Computed values

formula, symmetry, case, theory, volume [Å³/atom], experiment
MoO3·H2O, P21, -, r2SCAN+D4, 10, -
BiLa2LiI6, Cm, -, r2SCAN+D4, 38, -
PtZrSc, Fddd, -, DFT (PBE), 21, -
CsHSe, P4/nmm, -, r2SCAN meta-GGA, 30, -
calcite LuBO3, R-3c, -, DFT (PBEsol), 11, volume = 11.31 Å³/atom (diffraction)
AuK2RbSi4, P-4m2, -, r2SCAN+rVV10, 30, -
BiPt5La4, P4/m, no spin, DFT (PBE), 25, -
NaNCO, R3m, +2% biaxial strain in the (0001) plane, SevenNet-0 (machine-learned potential), 15, unstrained NaNCO (R3m): volume = 13.93 Å³/atom (diffraction)
Ag2Li2SiSe4, Ccce, -, r2SCAN meta-GGA, 26, -
HgCsSbSe3, Cmcm, -, r2SCAN+rVV10, 31, -
PtLiCsSe3, P63/mmc, -, vdW-DF-cx, 27, -
NbVCP, R3m, -, MACE-MPA-0 (machine-learned potential), 13, -
Ni2P3S, P-1, -, r2SCAN meta-GGA, 15, -
AlB2-type TiB2, P6/mmm, -, MACE-MPA-0 (machine-learned potential), 9, volume = 8.59 Å³/atom (diffraction)
geikielite (TiMgO3), R-3, -, PET-OMat-S (machine-learned potential), 11, volume = 10.26 Å³/atom (diffraction)
NiCuSrAs2, I-4m2, -, MACE-MPA-0 (machine-learned potential), 19, -
VTiTa2C4, C2/m, +1.2% uniaxial strain along [010], DFT (PBEsol), 10, -
TaYCa2O6, P21/c, -, r2SCAN meta-GGA, 13, -
Al2ZrSi, I4/mmm, -, r2SCAN meta-GGA, 17, -
YPb2AgSe4, Cmmm, -, r2SCAN+rVV10, 27, -
Ni2CeRbAs2, P-3m1, -, r2SCAN meta-GGA, 22, -
CuFe3N, Pm-3m, -, r2SCAN meta-GGA, 11, -
Y2CuCoO6, P21/m, -, r2SCAN+U, 11, -
PbSiF6, Fm-3m, -, r2SCAN meta-GGA, 18, -
Pb2SnS2Se, I4/mmm, +1.5% biaxial strain in the (001) plane, PET-OMat-S (machine-learned potential), 28, -
alpha-AlH3, -, -0.75% biaxial strain in the (0001) plane, DFT (PBE), 8, "unstrained AlH3 (Pnnm): volume = 9.52 Å³/atom (293 K, diffraction)"
cadmoselite (CdSe), -, -, DFT (PBEsol), 28, volume = 28.05 Å³/atom (diffraction)
ScThB4, P6/mmm, -, DFT (PBEsol), 11, -
Sn2CuPt, P-3m1, -, DFT-LDA, 19, -
Mo2Fe2Tl3O13, Cm, -, r2SCAN+U, 14, -
PbMgS2, P4/mmm, -, r2SCAN meta-GGA, 23, -
U2CN2, P-3m1, -, r2SCAN meta-GGA, 14, -